Simulation summary

| compound | symmetry | case | functional | remark | result | measured |
|---|---|---|---|---|---|---|
| Cu2CaSr | Amm2 | - | HSE06 | - | calculated bandgap 0.0 eV | - |
| trirutile-type Ta2MgO6 | - | vacancy on the O sublattice, 8j site at (0.3, 0.3, 0.32) | r²SCAN with HSE06 band edges | further charges may be stable | E(2+/+) - E_VBM 3.60 eV; E_CBM - E(2+/+) 0.81 eV | - |
| Al3Zr5Mg | P63/mcm | - | r2SCAN | - | compression modulus 101 GPa | - |
| rock-salt ZrN | Fm-3m | - | LAK | - | average volume per atom 12 Å3/atom | volume 11.99 Å³/atom (diffraction) |
| Rh2NdGe2 | I4/mmm | - | r2SCAN | - | interband contribution to ε2 at 3 eV 11; interband contribution to ε2 at 5 eV 9.0 | - |
| Ir2PtNa2S6 | C2/m | - | r2SCAN | - | average Bader volume of Na 9.6 Å³; average Bader volume of Pt 16.3 Å³; average Bader volume of Ir 16.2 Å³; average Bader volume of S 24.3 Å³ | - |
| ScMgIn | P-62m | - | r2SCAN | - | strain at ultimate tensile strength (UTS) 28 %; ideal tensile strength in the [001] direction 13.3 GPa | - |
| SrCrF4 | I4/mcm | - | r²SCAN+U | - | closest Cr–F contact distance 1.97 Å; closest Sr–F contact distance 2.49 Å | - |